DFT results

* CaCrO4 [I41/amd]: PET-OMAD-S (machine-learned potential) 298.15 K entropy 122.16 J/(mol K) [observed: standard entropy 134 J/(mol K) (298.15 K)]
* B1 lithium chloride (LiCl): PBEsol directionally averaged linear coefficient of thermal expansion (CTE) at 300 K 41.14 ×10⁻⁶ K⁻¹, average Grüneisen parameter at 300 K 1.863, isobaric heat capacity at 300 K 49.00 J/(mol K), 298.15 K entropy 57.28 J/(mol K) [observed: linear thermal expansion coefficient 43.7 10⁻⁶/K (295 K, compiled room-temperature measurements), Grüneisen parameter 1.54 (expansion), heat capacity 47.99 J/(mol K) (298 K), standard entropy 59.3 J/(mol K) (cubic, 298 K)]
* ScReC2 [P63/mmc]: a learned potential, quasi-harmonic to first order, at constant pressure, on a structure that the potential relaxed and DFT didn't heat capacity at constant pressure at 300 K by a learned potential 68.0 J/(mol K)
* WC-type vanadium mononitride (VN): PBEsol 298.15 K entropy 20.46 J/(mol K) [observed: VN (Fm-3m): standard entropy 8.9 cal/(mol K) (298 K, nonstoichiometric compound)]
* CuYSi [P6₃/mmc, no. 194]: PBEsol, quasi-harmonic to first order, at constant pressure isobaric heat capacity Cp at 300 K (PBEsol) 70.8 J/(mol K)
* ScBiBa₂O₅ [I4mm, no. 107], temperature: 300: PET-MAD, anharmonic (SCPH), at 300 K, on a structure that the potential relaxed and DFT didn't MLIP-based SCPH volume V at T = 300 K 17.11 Å^3/atom, MLP-based SCPH phonon entropy Sph at 300 K 252.9 J/(mol K)
* α-CsCl [Pm-3m]: PBEsol directionally averaged linear coefficient of thermal expansion (CTE) at 300 K 49.22 ×10⁻⁶ K⁻¹, average Grüneisen parameter at 300 K 2.284, isobaric heat capacity at 300 K 54.14 J/(mol K), 298.15 K entropy 101.84 J/(mol K) [observed: linear thermal expansion coefficient 54 10⁻⁶/K (polycrystal, 273 K), Grüneisen parameter 2.06 (CsCl structure, high-temperature limit), heat capacity 52.46 J/(mol K) (cubic), standard entropy 101 J/(mol K) (298 K)]
* Pa3Ir3Sb4 [I-43d], element: Sb: r²SCAN+rVV10, harmonic high-to-low edge ratio of the lowest-lying vibrational band gap at the r2SCAN level (1 if no gap opens) 1, zero-point vibrational energy (ZPVE) from the r2SCAN meta-GGA 22.5 meV atom⁻¹, vibrational entropy S_vib at 298 K (r2SCAN) 405 J/(mol K), centroid of the Sb-projected phonon DOS calculated with r2SCAN 145 cm^-1, average force constant of the Sb atoms from the r2SCAN meta-GGA 163 N/m, r2SCAN rms vibrational amplitude of Sb per Cartesian direction at 0 K 0.0331 angstrom
* Al₃InSb₄ [P-43m, no. 215]: PET-OMAD-S (machine-learned potential) lowest zone-center optical phonon frequency (negative if imaginary) 50.56 cm^-1, directionally averaged linear coefficient of thermal expansion (CTE) at 300 K 8.248 ×10⁻⁶ K⁻¹, average Grüneisen parameter at 300 K 0.943, isobaric heat capacity at 300 K 186.48 J/(mol K), 298.15 K entropy 285.52 J/(mol K)
* Ir₃Zr₅N [P6₃/mcm, no. 193]: PBEsol, quasi-harmonic to first order, at constant pressure, with the electrons' part, if any isobaric heat capacity Cp at 300 K (PBEsol) 216.0 J/(mol K)
* LiH₃SO₅ [R3, no. 146]: a learned potential, harmonic, at constant volume, on a structure that the potential relaxed and DFT didn't harmonic heat capacity at 298 K by a learned potential 126 J/(mol K)
* NO₂H₄F₅ [I-4, no. 82]: r²SCAN+rVV10, harmonic, at constant volume constant-volume heat capacity at 298 K (r2SCAN, harmonic approximation) 185 J/(mol K)
* 3R-CuLaO₂: r²SCAN, harmonic high-to-low edge ratio of the lowest-lying vibrational band gap at the r2SCAN level (1 if no gap opens) 1.37, zero-point vibrational energy (ZPVE) from the r2SCAN meta-GGA 49.9 meV atom⁻¹, vibrational entropy S_vib at 298 K (r2SCAN) 110.8 J/(mol K), constant-volume heat capacity at 298 K (r2SCAN, harmonic approximation) 84.0 J/(mol K)
* Ga₂MoTiZr₂ [Immm, no. 71]: a learned potential, harmonic, on a structure that the potential relaxed and DFT didn't upper-to-lower edge frequency ratio of the lowest phonon band gap (machine-learning potential, 1 if no gap) 1, zero-point vibrational energy (ZPVE) from a machine-learning interatomic potential 33.4 meV atom⁻¹, MLIP vibrational entropy S_vib at 298 K 186.0 J/(mol K)
* rock-salt rubidium chloride (RbCl): PBEsol directionally averaged linear coefficient of thermal expansion (CTE) at 300 K 38.03 ×10⁻⁶ K⁻¹, average Grüneisen parameter at 300 K 1.635, isobaric heat capacity at 300 K 51.74 J/(mol K), 298.15 K entropy 95.28 J/(mol K) [observed: linear thermal expansion coefficient 40.2 10⁻⁶/K (295 K, compiled room-temperature measurements), Grüneisen parameter 0 (NaCl structure, low-temperature limit (T to 0 K)), heat capacity 52.4 J/(mol K) (298.15 K, evaluated compilation), standard entropy 95.9 J/(mol K) (B1, 298.15 K)]
* V₂AgS₄ [C2/m, no. 12], double counting: fixed, kelvin: 600: PBEsol+DMFT at 600 K with a fixed double counting magnetic-ion contribution to the states at the poorer edge of the DMFT gap (0 if there is no gap or a wide band sets it) 0.0 %, electronic heat capacity coefficient by DMFT 36.4 mJ/(mol K²)
* hexavanadium tridecaoxide (V6O13) [Fmmm, no. 69]: PBEsol+DMFT at 600 K magnetic-ion contribution to the states at the poorer edge of the DMFT gap (0 if there is no gap or a wide band sets it) 0.0 %, electronic heat capacity coefficient by DMFT 63 mJ/(mol K²)
* Al₂SbP [P-4m2, no. 115]: PBE directionally averaged linear coefficient of thermal expansion (CTE) at 300 K 4.571 ×10⁻⁶ K⁻¹, average Grüneisen parameter at 300 K 0.595, isobaric heat capacity at 300 K 88.28 J/(mol K), 298.15 K entropy 110.08 J/(mol K)
* fcc gold (Au), 3 GPa: PET-OMAD-S (machine-learned potential) directionally averaged linear coefficient of thermal expansion (CTE) at 300 K 15.12 ×10⁻⁶ K⁻¹, average Grüneisen parameter at 300 K 3.277, isobaric heat capacity at 300 K 25.57 J/(mol K), 298.15 K entropy 47.03 J/(mol K) [observed: Au (Fm-3m) at ambient pressure: linear thermal expansion coefficient 14.2 10⁻⁶/K (298 K, CRC Handbook value), Grüneisen parameter 2.944 (derived from tabulated expansion, bulk modulus, density and specific heat), heat capacity 25.6 J/(mol K) (300 K), standard entropy 11.4 cal/(mol K) (298 K, third-law calorimetry)]
* diamond-cubic Ge [Fd-3m]: PBEsol directionally averaged linear coefficient of thermal expansion (CTE) at 300 K 6.314 ×10⁻⁶ K⁻¹, average Grüneisen parameter at 300 K 0.758, isobaric heat capacity at 300 K 23.25 J/(mol K), 298.15 K entropy 32.41 J/(mol K) [observed: linear thermal expansion coefficient 5.8 10⁻⁶/K (diamond), Grüneisen parameter 0.8 (thermal Grüneisen parameter), heat capacity 22.5 J/(mol K) (diamond, 300 K), standard entropy 31.09 J/(mol K) (298.15 K, evaluated compilation)]
* Zn₂Li₉P₂F₇ [Pm, no. 6]: r²SCAN, harmonic, at constant volume constant-volume heat capacity at 298 K (r2SCAN, harmonic approximation) 412 J/(mol K)
* MgO [Fm-3m]: PBEsol directionally averaged linear coefficient of thermal expansion (CTE) at 300 K 10.73 ×10⁻⁶ K⁻¹, average Grüneisen parameter at 300 K 1.569, isobaric heat capacity at 300 K 37.70 J/(mol K), 298.15 K entropy 27.48 J/(mol K) [observed: linear thermal expansion coefficient 13.8 10⁻⁶/K (293 to 1273 K), Grüneisen parameter 1.54 (NaCl structure, from thermal data), heat capacity 37.38 J/(mol K) (300 K), standard entropy 27 J/(mol K) (298.15 K, evaluated compilation)]
* Ir₂ThLaH₄ [Amm2, no. 38], element: H: PET-MAD, harmonic (on a structure that the potential relaxed and DFT didn't) upper-to-lower edge frequency ratio of the lowest phonon band gap (machine-learning potential, 1 if no gap) 4.68, zero-point vibrational energy (ZPVE) from a machine-learning interatomic potential 115.7 meV atom⁻¹, MLIP vibrational entropy S_vib at 298 K 187.2 J/(mol K), harmonic heat capacity at 298 K by a learned potential 116.0 J/(mol K), centroid of the H partial VDOS from a machine-learned force field (MLFF) 1144 cm^-1, 1D u_rms (H, 298 K, ML potential) 0.145 angstrom
* beryllium (Be) [P6₃/mmc, no. 194], 6 GPa: PBEsol lowest zone-center optical phonon frequency (negative if imaginary) 485.6 cm^-1, directionally averaged linear coefficient of thermal expansion (CTE) at 300 K 8.341 ×10⁻⁶ K⁻¹, basal-plane linear expansion coefficient α⊥ at 300 K 9.212 ×10⁻⁶ K⁻¹, c-axis coefficient of thermal expansion (CTE) at 300 K 6.597 ×10⁻⁶ K⁻¹, average Grüneisen parameter at 300 K 1.097, isobaric heat capacity at 300 K 14.92 J/(mol K) [observed: Be (A3, P63/mmc) at ambient pressure: linear thermal expansion coefficient 11 10⁻⁶/K (single crystal, along c); Be (P63/mmc) at ambient pressure: linear thermal expansion coefficient 12.3 10⁻⁶/K (273.15 to 373.15 K, mean from 0 °C), Grüneisen parameter 1.16; Be (hcp, P63/mmc) at ambient pressure: heat capacity 16.99 J/(mol K); Be (α, hcp, P63/mmc) at ambient pressure: linear thermal expansion coefficient 12 10⁻⁶/K (in the basal plane, 293 K)]
* TlPaO4 [R-3m]: PBEsol, harmonic ratio of upper to lower edge frequency of the lowest phonon band gap (PBEsol, 1 if no gap) 1, PBEsol zero-point energy 52.3 meV atom⁻¹, S_vib (298 K, PBEsol) 151.8 J/(mol K)
* hcp magnesium metal (Mg) [P6₃/mmc, no. 194], 1 GPa: PET-OMAD-S (machine-learned potential) lowest zone-center optical phonon frequency (negative if imaginary) 131.4 cm^-1, directionally averaged linear coefficient of thermal expansion (CTE) at 300 K 23.57 ×10⁻⁶ K⁻¹, basal-plane linear expansion coefficient α⊥ at 300 K 28.84 ×10⁻⁶ K⁻¹, c-axis coefficient of thermal expansion (CTE) at 300 K 13.02 ×10⁻⁶ K⁻¹, average Grüneisen parameter at 300 K 1.570, isobaric heat capacity at 300 K 24.14 J/(mol K) [observed: Mg (P63/mmc) at ambient pressure: linear thermal expansion coefficient 26 10⁻⁶/K (along c, 293 K), Grüneisen parameter 1.51 (expansion), heat capacity 24.9 J/(mol K) (298.15 K, evaluated compilation); Mg (hcp, P63/mmc) at ambient pressure: linear thermal expansion coefficient 25 10⁻⁶/K (273 K, thermal expansion measurement), linear thermal expansion coefficient 26.1 10⁻⁶/K (single crystal, in the basal plane, 293 to 373 K, direct dilatometry)]
* VTiH₃ [P4/nmm, no. 129], element: H: PBEsol, harmonic ratio of upper to lower edge frequency of the lowest phonon band gap (PBEsol, 1 if no gap) 3.24, PBEsol zero-point energy 161.2 meV atom⁻¹, S_vib (298 K, PBEsol) 51.0 J/(mol K), harmonic lattice specific heat at 298 K computed with the PBEsol functional 51.0 J/(mol K), mean vibration frequency ⟨ω⟩ of hydrogen atoms with the PBEsol functional 1282 cm^-1, PBEsol rms displacement of H along one axis at 298 K 0.127 angstrom
* AgCaSb [P6₃mc, no. 186]: r²SCAN, harmonic high-to-low edge ratio of the lowest-lying vibrational band gap at the r2SCAN level (1 if no gap opens) 1, zero-point vibrational energy (ZPVE) from the r2SCAN meta-GGA 21.6 meV atom⁻¹, vibrational entropy S_vib at 298 K (r2SCAN) 127.8 J/(mol K)
* BeRh₂ [I4/mmm, no. 139]: r²SCAN, harmonic high-to-low edge ratio of the lowest-lying vibrational band gap at the r2SCAN level (1 if no gap opens) 1.76, zero-point vibrational energy (ZPVE) from the r2SCAN meta-GGA 46.7 meV atom⁻¹, vibrational entropy S_vib at 298 K (r2SCAN) 78.0 J/(mol K)
* BaAgTeF [P4/nmm, no. 129]: PBEsol, harmonic S_vib (298 K, PBEsol) 174.8 J/(mol K), PBEsol frequency of the softest cell-doubling mode (negative values denote imaginary modes) 19 cm^-1, highest zone-centre vibrational frequency in PBEsol neglecting LO–TO splitting 238 cm^-1, average phonon wavenumber in GGA-PBEsol 117 cm^-1, PBEsol zero-point energy 21.8 meV atom⁻¹, upper-to-lower edge frequency ratio of the lowest phonon band gap (PBEsol, 1 if no gap) 1.29
* BeCoO3 [R3m], double counting: following, kelvin: 600: PBEsol+DMFT at 600 K magnetic-ion contribution to the states at the poorer edge of the DMFT gap (0 if there is no gap or a wide band sets it) 0.0 %, electronic heat capacity coefficient by DMFT 20.0 mJ/(mol K²)
* InAlN2 [R3m]: PET-OMAD-S (machine-learned potential) lowest zone-center optical phonon frequency (negative if imaginary) 133.5 cm^-1, directionally averaged linear coefficient of thermal expansion (CTE) at 300 K 3.970 ×10⁻⁶ K⁻¹, basal-plane linear expansion coefficient α⊥ at 300 K 5.022 ×10⁻⁶ K⁻¹, c-axis coefficient of thermal expansion (CTE) at 300 K 1.866 ×10⁻⁶ K⁻¹, average Grüneisen parameter at 300 K 0.822, isobaric heat capacity at 300 K 71.48 J/(mol K)